Simulation summary

aluminum in Fm-3m, #225, (110) surface, outermost layer a half-occupied layer of Al, subsurface Al by r²SCAN => WF 4.02 eV; vs measured: work function 4.3 eV (fcc, (110) face, ultraviolet photoemission)
Ga5 Mn2 Sc1 in I4/mmm, #139, (101) surface, outermost layer Ga, subsurface Mn by r²SCAN => WF 4.60 eV